Calculated properties

Bi₂In₂Se₅ in P3̄m1, holes
functional: HSE06 + spin-orbit coupling
thermoelectric power (TEP) at 900 K with doping of 1e+18 per cubic centimetre: 8 μV/K
thermoelectric power (TEP) at 900 K with doping of 1e+19 per cubic centimetre: 9 μV/K
thermoelectric power (TEP) at 900 K with doping of 1e+20 per cubic centimetre: 12 μV/K
thermoelectric power (TEP) at 900 K with doping of 1e+21 per cubic centimetre: 26 μV/K

Ta₂WVS₈ in Imm2, at 1 GPa
functional: PBEsol+DMFT
long-time d-shell moment in the paramagnet (maximum over sites): 0.322 μ_B
maximum equal-time d-shell moment: 1.813 μ_B
quasiparticle mass enhancement: 1.091

CuHg2GaSe4 in I-4
functional: r2SCAN+rVV10
atomic volume: 25.0 Å³ per atom

GdVO₄ in I4₁/amd
functional: optB88-vdW
calculated direct band gap: 2.92 eV

Ti2RhIrAs2 in Pm, Te on As's site, site 1a at 0.37 0 0.12
functional: HSE
remark: further charges may be stable
(+1/0) donor level above the valence band: 1.61 eV
(+1/0) donor level below the conduction band: 0.11 eV

ordered InTe₀.₅Se₀.₅ in P6̄m2
functional: HSE
calculated direct band gap: 0.70 eV
calculated band-gap energy (incl. SOC): 0.58 eV

NbNi in P2₁/m
functional: HSE
lowest ω_opt(Γ) (< 0 if imaginary): 85.61 cm^-1

MgIn₂S₄ in Fd3̄m, substitutional Sn on the In site (Sn(In))
functional: r2SCAN with HSE06 band edges
N_unpaired (q = +1): 0.00
N_unpaired (q = 0): 1
N_unpaired (q = -1): 0.00

FeCo2Ir in P4/mmm
functional: r²SCAN
CIELAB lightness: 84
a* value: 0.00
colour coordinate b*: 3
C*_ab: 3

Ba2Al3 in Immm
functional: r²SCAN
density of electronic states at ε_F: 0.59 per eV per atom

LaNiO₃ in P6₃/mmc
functional: r²SCAN
bulk modulus B: 184 GPa
measured: LaNiO3 (R-3c): bulk modulus = 188 GPa (powder, room-temperature measurement)

Y₃Ir₂PtIn₂Sn in Amm2
functional: r²SCAN
unscreened plasma frequency: 3.52 eV
RMS Fermi velocity: 3.71 ×10⁵ m/s
electrical resistivity times electron MFP: 17.0 ×10⁻¹⁶ Ω m²
smallest intraband plasma frequency: 2.68 eV
ω_p,max: 4.59 eV
ρ × λ (best axis): 11.3 ×10⁻¹⁶ Ω m²